Computed values

cubic TaTi₃C₄ (Pm3̄m) was studied in DFT (r2SCAN) (remark: metallic, and in good metals electrons carry most of the heat), where its electronic contribution to the thermal conductivity at 300 K (Wiedemann–Franz law) equals 52 W/(m·K), its Pugh's ductility index (B/G) equals 1.31, its longitudinal wave velocity equals 8.80 km s⁻¹, its transverse acoustic velocity equals 5.41 km s⁻¹, its average acoustic velocity equals 5.97 km s⁻¹, its Θ_D equals 814 K and its κ_L,min equals 2.3 W/(m·K). hexagonal SnGaHf₄N₂ (P6̄m2) was studied in DFT (r2SCAN) (remark: metallic, and in good metals electrons carry most of the heat), where its electronic contribution to the thermal conductivity at 300 K (Wiedemann–Franz law) equals 30 W/(m·K), its Pugh's ductility index (B/G) equals 1.71, its longitudinal wave velocity equals 4.95 km s⁻¹, its transverse acoustic velocity equals 2.84 km s⁻¹, its average acoustic velocity equals 3.15 km s⁻¹, its Θ_D equals 373 K and its κ_L,min equals 0.93 W/(m·K). Within DFT (r2SCAN), hexagonal Pt₃Pr₇ (P6₃mc) (remark: metallic, and in good metals electrons carry most of the heat) is found to have an electronic contribution to the thermal conductivity at 300 K (Wiedemann–Franz law) of 2.7 W/(m·K), a Pugh's ductility index (B/G) of 3.27, a longitudinal wave velocity of 2.94 km s⁻¹, a transverse acoustic velocity of 1.37 km s⁻¹, an average acoustic velocity of 1.54 km s⁻¹, a Θ_D of 148 K and a κ_L,min of 0.33 W/(m·K). In the lab, SrSi2 (P4332) shows a mean speed of sound of 3.62 km/s (polycrystal, average speed of the Debye model) and a Debye temperature of 380 K (polycrystal, from elastic constants, quoted from Hashimoto et al.). Within DFT (r2SCAN), beta-strontium disilicide (I4₁/amd) (remark: metallic, and in good metals electrons carry most of the heat) is found to have an electronic contribution to the thermal conductivity at 300 K (Wiedemann–Franz law) of 23 W/(m·K), a Pugh's ductility index (B/G) of 1.38, a longitudinal wave velocity of 5.70 km s⁻¹, a transverse acoustic velocity of 3.46 km s⁻¹, an average acoustic velocity of 3.83 km s⁻¹, a Θ_D of 402 K and a κ_L,min of 0.88 W/(m·K). Within DFT (r2SCAN), tetragonal MnMo₄Ta₅ (P4/mmm) (remark: metallic, and in good metals electrons carry most of the heat) is found to have an electronic contribution to the thermal conductivity at 300 K (Wiedemann–Franz law) of 130 W/(m·K), a Pugh's ductility index (B/G) of 2.71, a longitudinal wave velocity of 5.12 km s⁻¹, a transverse acoustic velocity of 2.55 km s⁻¹, an average acoustic velocity of 2.86 km s⁻¹, a Θ_D of 336 K and a κ_L,min of 0.89 W/(m·K). Within DFT (r2SCAN), hexagonal In₃Ti₄ (P6/mmm) (remark: metallic, and in good metals electrons carry most of the heat) is found to have an electronic contribution to the thermal conductivity at 300 K (Wiedemann–Franz law) of 29 W/(m·K), a Pugh's ductility index (B/G) of 1.33, a longitudinal wave velocity of 5.39 km s⁻¹, a transverse acoustic velocity of 3.31 km s⁻¹, an average acoustic velocity of 3.65 km s⁻¹, a Θ_D of 407 K and a κ_L,min of 0.94 W/(m·K). Within DFT (r2SCAN), tetragonal Co₂CaGe₂ (I4/mmm) (remark: metallic, and in good metals electrons carry most of the heat) is found to have an electronic contribution to the thermal conductivity at 300 K (Wiedemann–Franz law) of 55 W/(m·K), a Pugh's ductility index (B/G) of 1.27, a longitudinal wave velocity of 5.31 km s⁻¹, a transverse acoustic velocity of 3.29 km s⁻¹, an average acoustic velocity of 3.63 km s⁻¹, a Θ_D of 429 K and a κ_L,min of 1.0 W/(m·K). Within DFT (r2SCAN), tetragonal Os₂LaSi₂ (I4/mmm) (remark: metallic, and in good metals electrons carry most of the heat) is found to have an electronic contribution to the thermal conductivity at 300 K (Wiedemann–Franz law) of 39 W/(m·K), a Pugh's ductility index (B/G) of 1.59, a longitudinal wave velocity of 4.91 km s⁻¹, a transverse acoustic velocity of 2.87 km s⁻¹, an average acoustic velocity of 3.18 km s⁻¹, a Θ_D of 362 K and a κ_L,min of 0.86 W/(m·K). orthorhombic Ni₅Co (Cmmm) was studied in DFT (r2SCAN) (remark: metallic, and in good metals electrons carry most of the heat), where its electronic thermal conductivity at 300 K from the Wiedemann–Franz law (PBEsol) equals 390 W/(m·K), its Pugh's ductility index (B/G) equals 2.12, its longitudinal wave velocity equals 6.20 km s⁻¹, its transverse acoustic velocity equals 3.34 km s⁻¹, its average acoustic velocity equals 3.73 km s⁻¹, its Θ_D equals 506 K and its κ_L,min equals 1.5 W/(m·K). orthorhombic RhTaSi (Pnma) was studied in DFT (r2SCAN) (remark: metallic, and in good metals electrons carry most of the heat), where its electronic contribution to the thermal conductivity at 300 K (Wiedemann–Franz law) equals 13 W/(m·K), its Pugh's ductility index (B/G) equals 1.94, its longitudinal wave velocity equals 6.01 km s⁻¹, its transverse acoustic velocity equals 3.32 km s⁻¹, its average acoustic velocity equals 3.70 km s⁻¹, its Θ_D equals 452 K and its κ_L,min equals 1.2 W/(m·K). hexagonal MoN (molybdenum mononitride) (P6₃/mmc) was studied in DFT (r2SCAN) (remark: metallic, and in good metals electrons carry most of the heat), where its electronic contribution to the thermal conductivity at 300 K (Wiedemann–Franz law) equals 39 W/(m·K), its Pugh's ductility index (B/G) equals 1.65, its longitudinal wave velocity equals 8.58 km s⁻¹, its transverse acoustic velocity equals 4.97 km s⁻¹, its average acoustic velocity equals 5.51 km s⁻¹, its Θ_D equals 762 K and its κ_L,min equals 2.2 W/(m·K). orthorhombic ZnRhSm (Pnma) was studied in DFT (r2SCAN) (remark: metallic, and in good metals electrons carry most of the heat), where its electronic contribution to the thermal conductivity at 300 K (Wiedemann–Franz law) equals 24 W/(m·K), its Pugh's ductility index (B/G) equals 3.38, its longitudinal wave velocity equals 3.99 km s⁻¹, its transverse acoustic velocity equals 1.84 km s⁻¹, its average acoustic velocity equals 2.07 km s⁻¹, its Θ_D equals 230 K and its κ_L,min equals 0.59 W/(m·K). Within DFT (r2SCAN), cubic CuMoZr₂ (Fm3̄m) (remark: metallic, and in good metals electrons carry most of the heat) is found to have an electronic contribution to the thermal conductivity at 300 K (Wiedemann–Franz law) of 37 W/(m·K), a Pugh's ductility index (B/G) of 2.61, a longitudinal wave velocity of 5.23 km s⁻¹, a transverse acoustic velocity of 2.63 km s⁻¹, an average acoustic velocity of 2.95 km s⁻¹, a Θ_D of 336 K and a κ_L,min of 0.85 W/(m·K). Within DFT (r2SCAN), hexagonal InAuNd (P6̄2m) (remark: metallic, and in good metals electrons carry most of the heat) is found to have an electronic contribution to the thermal conductivity at 300 K (Wiedemann–Franz law) of 16 W/(m·K), a Pugh's ductility index (B/G) of 2.92, a longitudinal wave velocity of 3.47 km s⁻¹, a transverse acoustic velocity of 1.68 km s⁻¹, an average acoustic velocity of 1.89 km s⁻¹, a Θ_D of 194 K and a κ_L,min of 0.45 W/(m·K). Within DFT (r2SCAN), tetragonal GaV₂ (I4/mmm) (remark: metallic, and in good metals electrons carry most of the heat) is found to have an electronic contribution to the thermal conductivity at 300 K (Wiedemann–Franz law) of 25 W/(m·K), a Θ_D of 459 K and a κ_L,min of 1.2 W/(m·K). As measured, Nb2SnC (P63/mmc) has a Debye temperature of 380 K (211 MAX phase, calorimetric). Nb2SnC MAX phase (P63/mmc) was studied in DFT (r2SCAN) (remark: metallic, and in good metals electrons carry most of the heat), where its electronic contribution to the thermal conductivity at 300 K (Wiedemann–Franz law) equals 42 W/(m·K), its Pugh's ductility index (B/G) equals 2.04, its longitudinal wave velocity equals 5.85 km s⁻¹, its transverse acoustic velocity equals 3.18 km s⁻¹, its average acoustic velocity equals 3.55 km s⁻¹, its Θ_D equals 420 K and its κ_L,min equals 1.1 W/(m·K). Within DFT (r2SCAN), tetragonal ZnPdYSi₂ (I4̄m2) (remark: metallic, and in good metals electrons carry most of the heat) is found to have an electronic contribution to the thermal conductivity at 300 K (Wiedemann–Franz law) of 59 W/(m·K), a Pugh's ductility index (B/G) of 1.75, a longitudinal wave velocity of 5.89 km s⁻¹, a transverse acoustic velocity of 3.35 km s⁻¹, an average acoustic velocity of 3.73 km s⁻¹, a Θ_D of 433 K and a κ_L,min of 1.1 W/(m·K). orthorhombic IrRu₅W₂ (Amm2) was studied in DFT (r2SCAN) (remark: metallic, and in good metals electrons carry most of the heat), where its electronic contribution to the thermal conductivity at 300 K (Wiedemann–Franz law) equals 36 W/(m·K), its Pugh's ductility index (B/G) equals 1.76, its longitudinal wave velocity equals 6.20 km s⁻¹, its transverse acoustic velocity equals 3.53 km s⁻¹, its average acoustic velocity equals 3.92 km s⁻¹, its Θ_D equals 483 K and its κ_L,min equals 1.3 W/(m·K). Within DFT (r2SCAN), tetragonal In₂Zr (I4₁/amd) (remark: metallic, and in good metals electrons carry most of the heat) is found to have an electronic contribution to the thermal conductivity at 300 K (Wiedemann–Franz law) of 31 W/(m·K), a Pugh's ductility index (B/G) of 1.80, a longitudinal wave velocity of 4.44 km s⁻¹, a transverse acoustic velocity of 2.51 km s⁻¹, an average acoustic velocity of 2.79 km s⁻¹, a Θ_D of 296 K and a κ_L,min of 0.67 W/(m·K). Within DFT (r2SCAN), orthorhombic RhScSi₂ (Pnma) (remark: metallic, and in good metals electrons carry most of the heat) is found to have an electronic contribution to the thermal conductivity at 300 K (Wiedemann–Franz law) of 18 W/(m·K), a Pugh's ductility index (B/G) of 1.60, a longitudinal wave velocity of 6.99 km s⁻¹, a transverse acoustic velocity of 4.08 km s⁻¹, an average acoustic velocity of 4.52 km s⁻¹, a Θ_D of 545 K and a κ_L,min of 1.4 W/(m·K).